First-principles data

At the r2SCAN+rVV10 level, the rubidium strontium calcium chloride Rb₃SrCa₂Cl₉ (space group P-3m1) shows a volume per atom of 31.9 Å³ per atom.

At the r2SCAN meta-GGA level, the zirconium iron silicide Zr₃Fe₂Si₃ (space group Cmcm) shows a crystallographic density D_x of 6.10 g/cm^3, an E_hull (compound itself excluded from the hull) of 27 meV per atom, a cohesive energy (E_coh) of 5.80 eV per atom and a density of states at the Fermi level of 0.41 per eV per atom.

At the PET-OMat-S (machine-learned potential) level, Ga₃AlN₂P₂ (space group P3m1) shows a lowest zone-center optical phonon frequency (negative if imaginary) of 62.23 cm^-1.

According to r2SCAN meta-GGA, Gd₂Ni₂Al intermetallic (space group Immm) has a logarithmic derivative of the magnetic moment with respect to volume of 0.10 and a hydrostatic bulk modulus of 90.4 GPa.

According to HSE06 hybrid DFT, NiAlAm3S7 (space group P63) has a theoretical minimum direct energy gap of 1.44 eV.

According to v2-sregTM, In₂PSb (space group R3m) (at a pressure of 1.5 GPa) has a theoretical bandgap energy of 0.00 eV.

At the r2SCAN meta-GGA level, CaMg₂Zn₆ intermetallic (space group Immm) shows a Mg quadrupolar coupling magnitude of 2.91 MHz and a max. NQR freq. (Mg) of 0.801 MHz.

According to r2SCAN meta-GGA, the rubidium sodium zirconium fluoride RbNaZrF₆ (space group P312) has a crystallographic density D_x of 3.036 g/cm^3, a mean nearest-neighbour (NN) spacing of 2.140 Å, a lattice parameter along the a axis of 5.847 Å, a c of 5.794 Å and a Na-site bond length averaged over the 6 nearest neighbours of 2.294 Å.

According to RPA@r2SCAN, MnP-type iridium monosilicide (space group Pnma) has a heat of formation of -0.65 eV per atom. In the lab, IrSi (Pnma) shows a formation enthalpy of -129 kJ/mol, or -0.667 eV per atom.

At the r2SCAN+rVV10 level, the hexagonal PdTe(10-10)/bct In(101) interface shows a work of separation per unit area of 1.14 J m⁻², a shortest nearest-neighbour distance across the interface of 2.72 Å and a work function of PdTe minus that of In of 0.99 eV.

According to r2SCAN meta-GGA, ZrPtZn₁₁ intermetallic (space group C2/m) has an elastic constant C46 of 3.6 GPa.

At the HSE06 hybrid DFT level, the barium aluminum zirconium oxide BaAl₂ZrO₆ (space group P2₁/c) shows a theoretical bandgap energy of 5.70 eV.